First-principles data

With DFT (PBEsol), we obtain for CdO (No. 160) (uniaxial strain ∥ [0001]: -1%) a cell volume per atom of 16 Å³/atom. Experiment gives unstrained CdO (Fm-3m) a volume of 12.94 Å³/atom (diffraction).
With r2SCAN+U, we obtain for CrNa3O12ReSrW2 (No. 1) a cell volume per atom of 11 Å³/atom.